Compound; Space group; Case; experiment; Functional; Remark; Result
InP; -; sulfur–vacancy defect pair (S_{P}–v_{P}); -; hybrid DFT (HSE06); the host may rearrange around S_P–v_P(0); "metastable (1+/0) defect level above the top of the valence band 0.68 eV; metastable (1+/0) defect level below the bottom of the conduction band 0.68 eV"
Pd₅IrMg₆; Cmmm, orthorhombic; -; -; DFT (r2SCAN); -; "interband contribution to ε2 at 3 eV 7.5; interband contribution to ε2 at 5 eV 4.5"
YCu2Al3; P6/mmm; Zn substituting for Al, 1 in 18; -; DFT-PBEsol; -; substitution energy -0.04 eV
Al₂IrFe; Fm3̄m, cubic; -; -; DFT (r2SCAN); -; "wavelength of the reflectance dip 490 nm; reflectance at the dip minimum 40 %"
AlFeMn; I4mm, tetragonal; -; -; DFT (r2SCAN); -; formation enthalpy -0.14 eV atom⁻¹
HfN(100) (Fm3̄m)/TaN(101̄0) (P6̄m2) junction; -; -; -; r2SCAN+rVV10; -; "work per unit area to separate the interface into two free surfaces 2.38 J/m2; shortest nearest-neighbour distance across the interface 2.22 Å; ΔΦ (film relative to the substrate) -3.23 eV"
AlErGe; Cmcm, orthorhombic; -; -; r2SCAN+SOC; The undoped crystal's own electrons and holes change the coefficient by 10 μV/K or more up to 10²¹ per cm³ at 300 K, up to 10²¹ at 600 K and up to 10²¹ at 900 K, and the second set's often at heavier doping and lower temperature too. Those values hang on the overlap, and on giving electrons and holes the same relaxation time. r2SCAN can close a real gap; "equilibrium electron-hole pair density of the undoped crystal at 300 K 3e+21 cm^-3; equilibrium electron-hole pair density of the undoped crystal at 600 K 3.1e+21 cm^-3; equilibrium electron-hole pair density of the undoped crystal at 900 K 3.1e+21 cm^-3"
NaGeH; P2₁/m, monoclinic; -; -; DFT (r2SCAN); -; "distance to the convex hull 20 meV/atom; cohesive energy per atom 2.60 eV atom⁻¹; density ρ 3.05 g/cm3"
CdLi₂Br₄; P4̄2m, tetragonal; -; -; DFT (r2SCAN); -; total (electronic + ionic) dielectric constant 5.3
K₃Rb₄CsI₈; R3̄m, rhombohedral; -; -; r2SCAN+rVV10; -; "maximum phonon frequency 124 cm-1; frequency of the uppermost LO branch as q → 0 124 cm-1; mean vibrational frequency 66 cm-1; ΘD from the first moment of the phonon DOS 127 K; maximum phonon gap 0 cm-1; vibrational energy at 0 K 12.3 meV/atom"
Pb₂CaSrO₆; Pmc2₁, orthorhombic; -; -; DFT (r2SCAN); -; "G 56 GPa; Young modulus 146 GPa"
HfLi₂Rb₂Se₄; C2/m, monoclinic; -; -; r2SCAN+rVV10; -; "density of states effective mass for electrons 1.7 m₀; effective density of states in the conduction band at 300 K 5.8e+19 cm^-3; gap to the next-higher conduction band 1.37 eV; effective hole mass 0.73 m₀; density-of-states mass md* for holes 1.8 m₀; hole effective density of states (Nv) at 300 K 6.1e+19 cm^-3"
CaMoO₄(001) (I4₁/a)/C(100) (Fd3̄m) junction, coincidence cell 2; -; -; -; r2SCAN+rVV10; -; shortest nearest-neighbour distance across the interface 1.38 Å
La2Rh3AlSi4; P-4m2; -; -; DFT (r2SCAN); -; "interband contribution to ε2 at 0.5 eV 62; interband contribution to ε2 at 0.75 eV 39; interband contribution to ε2 at 1 eV 30; interband contribution to ε2 at 1.25 eV 27; interband contribution to ε2 at 1.5 eV 20; interband contribution to ε2 at 2 eV 11"
Ti5Cu; P-62m; -; -; DFT (r2SCAN); -; "unscreened intraband plasma energy 2.38 eV; smallest eigenvalue of the unscreened plasma frequency tensor 2.10 eV; position of the lowest plasmon resonance 15.39 eV; LSPR quality factor −ε′/ε″ (λ = 633 nm) 0.12; percentage of solar radiation absorbed by an opaque slab 38 %; light transmittance τv of a 10 nm layer 19 %"
Ga₂Cu₂Te₃S; C2, monoclinic; -; -; DFT (r2SCAN); no self-trapped carrier was found; energy gain upon hole self-trapping 0.00 eV
1:2 ordered perovskite Nb₂MgBa₃O₉; -; fluorine on the oxygen site, site 6i at 0.17 0.83 0.67; -; r2SCAN with HSE06 band edges; further charges may be stable; "N_unpaired (q = +1) 0.00; N_unpaired (q = 0) 1"
ordered CdTe₀.₇₅Se₀.₂₅; Pmm2, orthorhombic; silver on the cadmium site; -; r2SCAN+rVV10, against HSE06's band edges; -; "acceptor ionization energy 0.38 eV; depth of the defect's deepest level from the nearer band edge 0.38 eV"
PbKPS₄; P2₁/m, monoclinic; -; -; r2SCAN+rVV10; -; "mean atoms-in-molecules (AIM) charge on K 0.85 e; mean atoms-in-molecules (AIM) charge on Pb 1.16 e; mean atoms-in-molecules (AIM) charge on P 1.62 e; mean atoms-in-molecules (AIM) charge on S -0.91 e"
Cu3Au-type Pt₃Zr; -; -; volume 15.88 Å³/atom (diffraction); r2SCAN+rVV10; -; average volume per atom 16.2 Å^3/atom
Pd₅Ca (101̄1) surface; P6/mmm, hexagonal; a half-occupied layer of Pd termination above Pd and CaPd₂; -; DFT (r2SCAN); -; WF 4.41 eV
SrKSb; P4/nmm, tetragonal; -; -; r2SCAN+rVV10; -; "distance to the convex hull 65 meV/atom; cohesive energy per atom 2.81 eV atom⁻¹; density ρ 3.18 g/cm3; SOC-corrected formation energy -0.925 eV atom⁻¹"
NaAgAs2; Pna21; -; -; hybrid DFT (HSE06); -; average volume per atom 24.2 Å^3/atom
PrPtSb; P63mc; -; -; DFT (r2SCAN); -; "plasma frequency 2.4 eV; rms electron speed at EF 0.45 ×10⁶ m/s; ħω_ln 8.2 meV; coupling-weighted RMS phonon energy 11 meV; Eliashberg function moment 2∫ω α²F(ω) dω 32 meV²; phonon energy ħω where cumulative λ(ω) reaches λ/2 7.4 meV"
ordered In₀.₈Ga₀.₂Sb; I4̄, tetragonal; -; -; PET-OMat-S (machine-learned potential); -; average volume per atom 35.2 Å^3/atom
PtIrSi₄; Fddd, orthorhombic; aluminum on the silicon site, 1 in 16; -; hybrid DFT (HSE06); -; substitution energy -0.69 eV
Pt₈PdCa₂Sr; R3̄m, rhombohedral; -; -; DFT (r2SCAN); -; "interband contribution to ε2 at 3 eV 10; interband contribution to ε2 at 5 eV 5.4"
Ba3(BO3)2; C2/m; -; -; DFT (r2SCAN); -; "mean atoms-in-molecules (AIM) charge on Ba 1.61 e; mean atoms-in-molecules (AIM) charge on B 2.39 e; mean atoms-in-molecules (AIM) charge on O -1.60 e"
Ga₄AgPtY₂; Amm2, orthorhombic; -; -; DFT (r2SCAN); -; electric field gradient Vzz at Ag 2.67 ×10²¹ V/m²
Pd₂Ni; I4/mmm, tetragonal; -; -; DFT (r2SCAN); -; "Drude plasma frequency 6.76 eV; rms Fermi velocity ⟨v_F²⟩^(1/2) 5.36 ×10⁵ m/s; product of resistivity and mean free path 6.92 ×10⁻¹⁶ Ω m²; smallest principal plasma frequency 6.27 eV; ħω_p (max) 7.00 eV; ρλ product along the best axis 6.19 ×10⁻¹⁶ Ω m²"
ZnTe; -; arsenic interstitial migration, +1 charge state; -; hybrid DFT (HSE06); -; migration barrier in all three dimensions 0.77 eV
PbGe₃; I4̄2d, tetragonal; -; -; DFT-PBEsol; -; softest optical mode frequency at q = 0 (negative if unstable) 38.58 cm-1